Simulation summary

According to DFT-PBEsol, a sheet of CoTe2 (bilayer, 180° twist, Te on top of Co) has a DOS within ~0.2 eV of EF of 0.675 states/eV per atom. At the DFT (r2SCAN) level, Be4ZrN4 [P2/m] shows a magnetic moment per atom of 0.0 μ_B/atom. According to DFT (r2SCAN), Fe3AsO6 [P1] (remark: the magnetic order is undecided) has a maximum local magnetic moment of 3.57 μB and a net magnetization of 0.00 T. According to r2SCAN+rVV10, from the Fermi surface, Pt2Te3 [R-3m] has an average plasma frequency of 3.59 eV. At the DFT (r2SCAN) level, Tl2ICl [Fm-3m] shows an ion-clamped dielectric constant of 5.86. At the r2SCAN+rVV10 level, CsMo2FeAs3 [P21/m] (remark: the magnetic order is undecided) shows a magnetic moment per atom of 0.0 μ_B/atom. At the r2SCAN+D3(BJ) level, a sheet of WMoS2Te2 [Cm] (1 layer) shows a cleavage energy Ecl of 0.5 J/m2. According to DFT (r2SCAN), V2O5 [Fdd2] has a density of 2.17 g/cm3 and an atomisation energy per atom of 5.79 eV per atom. As measured, V2O5 (Pmmn) has a density of 3.35 g/cm³ (298 K). As measured, V2O5 (orthorhombic, Pmmn) has a cohesive energy of 3802 kJ/mol (atomization energy at 0 K). At the DFT-PBEsol level, wurtzite GeC [P63mc] (ε_biax = +2% in the (0001) plane) shows a lowest optical-branch frequency at the BZ center (negative for an imaginary mode) of 150.0 cm⁻¹, a Tr(κL)/3 at 300 K of 191.3 W/(m·K), a κL perpendicular to c at 300 K of 191.6 W/(m·K), a c-axis phonon thermal conductivity κph at T = 300 K of 190.9 W/(m·K) and an average lattice thermal conductivity of the isotopically pure crystal at 300 K of 677.7 W/(m·K). According to DFT-PBEsol, a sheet of HfSnS2Se2 (lattice fixed to that of TiSnS2Se2) has a work function Φ of 5.8 eV. According to MS2, NaCl-type CaSe (P = 4 GPa) has a reciprocal of the direction-averaged inverse hole effective mass of 0.420 m_e. According to DFT (r2SCAN), C15 HfW2 [Fd-3m] has an electron-phonon interaction constant lambda of 0.197 and an electron mean free path (EMFP) at 300 K of 17.55 nm. According to DFT-PBEsol, In2GaSb3 [I-4m2] has a lattice constant a of 4.518 Å, a lattice parameter c of 19.15 Å, a density of 5.646 g/cm3 and a ⟨dNN⟩ of 2.746 Å. According to AMSET in r2SCAN with spin-orbit coupling, calcite-type InBO3 [R-3c] (temperature: 300, carriers: electrons, doping: 19) has an AMSET-calculated electron mobility μe at 300 K of 44 cm²/(V s), an AMSET thermopower at n = 10¹⁹ cm⁻³ and T = 300 K of -175 μV K⁻¹ and an AMSET power factor at 300 K and optimal electron doping of 3.3 μW/(cm K²). According to DFT (r2SCAN), Sc2ZnAl3 [P63/mmc] has a density of 3.72 g/cm3, an energy relative to the most stable decomposition products of 9 meV per atom, an atomisation energy per atom of 3.88 eV per atom and an electronic DOS g(EF) of 0.66 per eV per atom. According to r2SCAN+rVV10, wurtzite MnO [P63mc] has a formation enthalpy of -1.9 eV per atom. When MnO (Fm-3m) is measured, the formation enthalpy is -385.2 kJ/mol (powder, tabulated thermochemical value).